W$_4$C$_3$ (space group I4/mmm)
functional: r2SCAN
a-axis length: 4.319 angstrom
unit cell dimension c: 8.469 angstrom

Ba$_6$SbB$_3$S$_{12}$ (space group P2$_1$/c)
functional: optB86b-vdW
a-axis length: 12.857 angstrom
b lattice parameter: 21.034 angstrom
unit cell dimension c: 8.340 angstrom
angle between the a and c axes: 101.52 °

AgZnIn2 (space group R-3m), +1.2% biaxial strain in the (0001) plane
functional: r2SCAN
a-axis length: 3.327 angstrom
unit cell dimension c: 26.17 angstrom
ρ: 8.002 g/cm3
nearest-neighbor distance averaged over all atoms: 2.897 angstrom
shortest bond length from Ag to its first coordination sphere: 2.925 angstrom
longest Ag bond length in the first coordination shell: 3.327 angstrom

MnIrSn (space group F-43m)
functional: r2SCAN
a-axis length: 6.142 angstrom
experimental value: a = 6.182 Å (diffraction)

MoN$_2$ (space group P6$_3$/mmc), at 20 GPa
functional: r2SCAN
a-axis length: 2.852 angstrom
unit cell dimension c: 7.655 angstrom
ρ: 7.635 g/cm3
nearest-neighbor distance averaged over all atoms: 1.593 angstrom
shortest bond length from N to its first coordination sphere: 1.361 angstrom
longest N bond length in the first coordination shell: 1.361 angstrom

1T-ZrSe2 (space group P-3m1)
functional: r²SCAN0
a-axis length: 3.807 angstrom
unit cell dimension c: 6.421 angstrom
experimental value: a = 3.77 Å (CdI2 type)

Al4GaInP6 (space group P3m1), Ge substituting for In, 1 in 4
functional: r2SCAN
a-axis length: 3.905 angstrom
unit cell dimension c: 19.15 angstrom
average nearest-neighbor distance at the 4-coordinate dopant site: 2.364 angstrom
ΔV/V (per-atom volumes): -1.148 %

galena (PbS)
functional: BLYP
a-axis length: 6.137 angstrom
experimental value: a = 5.936 Å (halite, 298 K)

Sc$_6$MnGa$_5$ (space group Immm), Mg-on-Sc substitution (next to 6 Ga, 2 Mn and 6 Sc), 1 in 12
functional: r2SCAN
a-axis length: 4.684 angstrom
b lattice parameter: 6.578 angstrom
unit cell dimension c: 13.96 angstrom
average nearest-neighbor distance at the 14-coordinate dopant site: 3.019 angstrom
ΔV/V (per-atom volumes): -0.379 %

LaNi$_{12}$B$_6$ (space group Cmc2$_1$)
functional: rev-vdW-DF2
a-axis length: 9.571 angstrom
b lattice parameter: 7.378 angstrom
unit cell dimension c: 11.039 angstrom
experimental value: a = 9.598, b = 7.414, c = 11.075 Å (diffraction, on the paper's own axes)

tetragonal CsPb$_2$Br$_5$
functional: HSE06+D3
a-axis length: 8.381 angstrom
unit cell dimension c: 14.850 angstrom
experimental value: a = 8.48, c = 15.25 Å (body-centered tetragonal, 300 K)

MgPt$_7$ (space group Fm$\bar{3}$m), Ag-on-Pt substitution (next to 12 Pt), 1 in 28
functional: r2SCAN
a-axis length: 7.878 angstrom
average nearest-neighbor distance at the 12-coordinate dopant site: 2.800 angstrom
ΔV/V (per-atom volumes): 0.385 %

ScIn2AlO6 (space group R3), Ge substituting for Al, 1 in 4
functional: r2SCAN
a-axis length: 5.309 angstrom
unit cell dimension c: 14.16 angstrom
average nearest-neighbor distance at the 6-coordinate dopant site: 1.945 angstrom
ΔV/V (per-atom volumes): 1.556 %

Cu$_5$In (space group P$\bar{6}$2m)
functional: PBEsol
a-axis length: 4.574 angstrom
unit cell dimension c: 4.252 angstrom
ρ: 9.323 g/cm3
nearest-neighbor distance averaged over all atoms: 2.572 angstrom

C$_{10}$H$_{10}$Br$_4$ (space group P2$_1$/c), at 2 GPa
functional: r²SCAN+D3(BJ)
a-axis length: 6.525 angstrom
b lattice parameter: 9.688 angstrom
unit cell dimension c: 8.702 angstrom
ρ: 2.788 g/cm3
nearest-neighbor distance averaged over all atoms: 1.285 angstrom
shortest bond length from Br to its first coordination sphere: 1.982 angstrom
experimental value: C10H10Br4 (P21/c): a = 6.97, b = 9.88, c = 9.235 Å (single crystal, 298 K, single-crystal X-ray diffraction, on the paper's own axes)

Si$_5$C (space group P$\bar{6}$m2), -1% uniaxial strain along [1-100]
functional: r2SCAN
a-axis length: 3.552 angstrom
unit cell dimension c: 18.11 angstrom
ρ: 2.541 g/cm3
nearest-neighbor distance averaged over all atoms: 2.124 angstrom
shortest bond length from C to its first coordination sphere: 1.925 angstrom
longest C bond length in the first coordination shell: 2.141 angstrom